Calculated properties

Ba3Mg3CuHg2 in P-62m; PBEsol, quasi-harmonic to first order, at constant pressure, with the electrons' part, if any; heat capacity at constant pressure at 300 K by PBEsol 232.2 J/(mol K)
TbCd3 in P63/mmc; PBEsol, quasi-harmonic to first order, at constant pressure, with the electrons' part, if any; heat capacity at constant pressure at 300 K by PBEsol 102.8 J/(mol K)
rock-salt terbium monobismuthide (TbBi); PBEsol, quasi-harmonic to first order, at constant pressure, with the electrons' part, if any; heat capacity at constant pressure at 300 K by PBEsol 50.0 J/(mol K)
xenotime YPO4 in I41/amd; PBEsol, quasi-harmonic to first order, at constant pressure, with the electrons' part, if any; heat capacity at constant pressure at 300 K by PBEsol 100.8 J/(mol K) [experiment: heat capacity 99.24 J/(mol K) (298.15 K, experimental value quoted from Gavrichev et al. 2010)]
La4Si3 in I-43d; PBEsol, quasi-harmonic to first order, at constant pressure, with the electrons' part, if any; heat capacity at constant pressure at 300 K by PBEsol 170.8 J/(mol K)
LiRhGe in P4/nmm; PBEsol, quasi-harmonic to first order, at constant pressure; heat capacity at constant pressure at 300 K by PBEsol 69.6 J/(mol K)
YZn2 in Imma; PBEsol, quasi-harmonic to first order, at constant pressure, with the electrons' part, if any; heat capacity at constant pressure at 300 K by PBEsol 75.3 J/(mol K)
La3In4Ge in I4/mcm; PBEsol, quasi-harmonic to first order, at constant pressure, with the electrons' part, if any; heat capacity at constant pressure at 300 K by PBEsol 202.4 J/(mol K)
Mg2Ir5BeB2 in P4/mbm; PBEsol, quasi-harmonic to first order, at constant pressure, with the electrons' part, if any; heat capacity at constant pressure at 300 K by PBEsol 218 J/(mol K)
TaP in I41md; PBEsol, quasi-harmonic to first order, at constant pressure; heat capacity at constant pressure at 300 K by PBEsol 43.6 J/(mol K)
Cs3SnF5 in Pm; PBEsol, quasi-harmonic to first order, at constant pressure, with the electrons' part, if any; heat capacity at constant pressure at 300 K by PBEsol 225.0 J/(mol K)
ordered Sn0.2Ge0.8Te in R3m; PBEsol, quasi-harmonic to first order, at constant pressure; heat capacity at constant pressure at 300 K by PBEsol 49.4 J/(mol K)
YZn4Al4P8 in P3m1; PBEsol, quasi-harmonic to first order, at constant pressure, with the electrons' part, if any; heat capacity at constant pressure at 300 K by PBEsol 374 J/(mol K)
ErMgGa3 in Imma; PBEsol, quasi-harmonic to first order, at constant pressure, with the electrons' part, if any; heat capacity at constant pressure at 300 K by PBEsol 124.0 J/(mol K)
LuScNi2B8 in Amm2; PBEsol, quasi-harmonic to first order, at constant pressure, with the electrons' part, if any; heat capacity at constant pressure at 300 K by PBEsol 203 J/(mol K)
LaY3 in Pm-3m; PBEsol, quasi-harmonic to first order, at constant pressure, with the electrons' part, if any; heat capacity at constant pressure at 300 K by PBEsol 103.2 J/(mol K)
Zr3B4C in R-3m; PBEsol, quasi-harmonic to first order, at constant pressure, with the electrons' part, if any; heat capacity at constant pressure at 300 K by PBEsol 136.0 J/(mol K)
La2Pt3Ge5 in Ibam; PBEsol, quasi-harmonic to first order, at constant pressure, with the electrons' part, if any; heat capacity at constant pressure at 300 K by PBEsol 247 J/(mol K)